Computed values

crystal, symmetry, system, functional, calculated bandgap [eV], measured
Rb2Pb3I8, C2/m, -, r2SCAN+rVV10, 3.08, -
Sc3NS3, Pnma, -, hybrid DFT (HSE06), 2.13, -
Mg2ZnCdO4, I-4, -, r2SCAN+D3(BJ), 2.03, -
NaGdRe4O16·4H2O, P-4n2, -, hybrid DFT (HSE06), 5.76, -
Ba2Ge, Fm-3m, -, hybrid DFT (HSE06), 0.37, -
AuZn, P213, -, hybrid DFT (HSE06), 0.00, "AuZn (CsCl type, Pm-3m): band gap 0 eV (a metal, no gap)"
Rb2PbCd2Te4, C2/m, -, hybrid DFT (HSE06), 1.85, -
Mn4HgO5, I4/m, lattice parameters set to Cd4HgO5 values, hybrid DFT (HSE06), 0.00, -
Rb2HfBrI5, I4mm, -, DD-r2SCANH+SOC, 3.84, -
Mg2SBr2, P-3m1, -, hybrid DFT (HSE06), 4.95, -
NbV2Mo, Pmma, -, DFT (r2SCAN), 0.00, -
ZrMoNi2Ge4, P4mm, -, PBEsol+DMFT, 0.00, -
Ga2SeS, P2/m, -, DFT (PBEsol), 1.27, -
RbSnBr2Cl, I4/mcm, -, hybrid DFT (HSE06), 1.43, -
Ca3Ga9Al2, Immm, -, DFT (r2SCAN), 0.00, -
Sn2GeSe3, Immm, -, hybrid DFT (HSE06), 0.00, -
BaCaSi, Pnma, start: HSE06, G0W0@HSE06 with spin-orbit coupling, 0.84, -
CoNi2Ge, P4/mmm, -, PBEsol+DMFT, 0.00, -
Cs2K2BeAs2, R-3m, -, DFT (r2SCAN), 1.12, -
Cs2Ce2SnSe6, C2/m, -, hybrid DFT (HSE06), 1.13, -
Si2S3O, C2, -, GLLB-SC, 5.64, -
BaGa2Si2, P-3m1, -, DFT (r2SCAN), 0.00, -
GdCuPb, P63mc, -, DFT (r2SCAN), 0.00, -
Tl2AgBrCl2, P1, -, DFT (r2SCAN), 3.26, -
SnC, R-3m, -, DFT (r2SCAN), 0.00, -
Rb5Cl4I, C2/m, "(100) facet, 20.5 Å slab", HSE12s, 4.00, -
LiBa4OsO4(BO3)2, I-42m, -, DFT (r2SCAN), 1.22, -
monoclinic SiAs, -, at p = 3 GPa, DD-PBE0, 0.95, "SiAs (C2/m) at ambient pressure: band gap 1.45 eV (powder, diffuse reflectance)"
PbMnH2Cl8, C2/m, -, hybrid DFT (HSE06), 1.80, -
NaCa2SbO, P4/mmm, -, B3PW91, 1.83, -
In4AlP4As, R3m, +1% equibiaxial strain in (11-20), hybrid DFT (HSE06), 1.18, -
Ba2GeSb4S10, P42/mbc, -, hybrid DFT (HSE06), 1.85, -